Simulation summary

r²SCAN gives tantalum trioxide (TaO₃) [Pm3̄m] a largest atom-resolved magnetic moment of 0.35 Bohr magnetons, a saturation magnetic polarisation J_s of 0.19 T, an unsigned degree of spin polarisation at E_F of 100 % and an energy advantage of parallel spin alignment over the best alternative arrangement of 25.1 meV per magnetic atom.
r²SCAN gives nickel hydroxide (Ni(OH)₂) [P4₁2₁2] a largest atom-resolved magnetic moment of 1.61 Bohr magnetons, a saturation magnetic polarisation J_s of 0.00 T and an energy advantage of parallel spin alignment over the best alternative arrangement of -93 meV per magnetic atom. Experiment gives Ni(OH)2 (beta, brucite type, P-3m1) an ordered moment of 2 μB (powder, for Ni, neutron diffraction).
r²SCAN predicts that FeGe₂As [I2₁2₁2₁] has a largest atom-resolved magnetic moment of 3.06 Bohr magnetons, a saturation magnetic polarisation J_s of 0.00 T, an unsigned degree of spin polarisation at E_F of 0.0 % and an energy advantage of parallel spin alignment over the best alternative arrangement of -21 meV per magnetic atom.
r²SCAN predicts that chromium(II) sulfide (CrS) [R3m] has a largest atom-resolved magnetic moment of 3.12 Bohr magnetons, a saturation magnetic polarisation J_s of 0.00 T, an unsigned degree of spin polarisation at E_F of 0.0 % and an energy advantage of parallel spin alignment over the best alternative arrangement of -171 meV per magnetic atom. Experiment gives CrS (monoclinic, C2/c) an ordered moment of 3.4 μB (for Cr, neutron diffraction).
r²SCAN+U predicts that GaCrWO₆ [P321] has a largest atom-resolved magnetic moment of 2.44 Bohr magnetons, a saturation magnetic polarisation J_s of 0.00 T and an energy advantage of parallel spin alignment over the best alternative arrangement of -3 meV per magnetic atom.
r²SCAN gives spinel Co₂FeS₄ (remark: the magnetic order is undecided) a largest atom-resolved magnetic moment of 3.01 Bohr magnetons and a saturation magnetic polarisation J_s of 0.00 T.
r²SCAN gives Ag₅Gd₂In₃O₁₀ [R3̄m] a largest atom-resolved magnetic moment of 6.83 Bohr magnetons, a saturation magnetic polarisation J_s of 0.00 T and an energy advantage of parallel spin alignment over the best alternative arrangement of -6 meV per magnetic atom.
r²SCAN+U predicts that Y₂CoPa₄O₁₄ [C2/m] has a largest atom-resolved magnetic moment of 2.71 Bohr magnetons, a saturation magnetic polarisation J_s of 0.00 T and an energy advantage of parallel spin alignment over the best alternative arrangement of -1.1 meV per magnetic atom.
r²SCAN predicts that L12 MnZn3 [Pm-3m] has a largest atom-resolved magnetic moment of 3.56 Bohr magnetons, a saturation magnetic polarisation J_s of 0.00 T, an unsigned degree of spin polarisation at E_F of 0.0 % and an energy advantage of parallel spin alignment over the best alternative arrangement of -39 meV per magnetic atom. Measurements on MnZn3 (α) find an ordered moment of 2.5 μB (for Mn, neutron diffraction).
r²SCAN gives NiCoMn₂Se₄ [P1] (remark: the magnetic order is undecided) a largest atom-resolved magnetic moment of 4.19 Bohr magnetons and a saturation magnetic polarisation J_s of 0.32 T.
r²SCAN+U+rVV10 predicts that MnCO₃·H₂O [P2₁/c] has a largest atom-resolved magnetic moment of 4.27 Bohr magnetons, a saturation magnetic polarisation J_s of 0.00 T and an energy advantage of parallel spin alignment over the best alternative arrangement of -9 meV per magnetic atom.
r²SCAN predicts that Mn₅O₆ [C2/m] has a largest atom-resolved magnetic moment of 4.13 Bohr magnetons, a saturation magnetic polarisation J_s of 0.47 T and an energy advantage of parallel spin alignment over the best alternative arrangement of -88 meV per magnetic atom.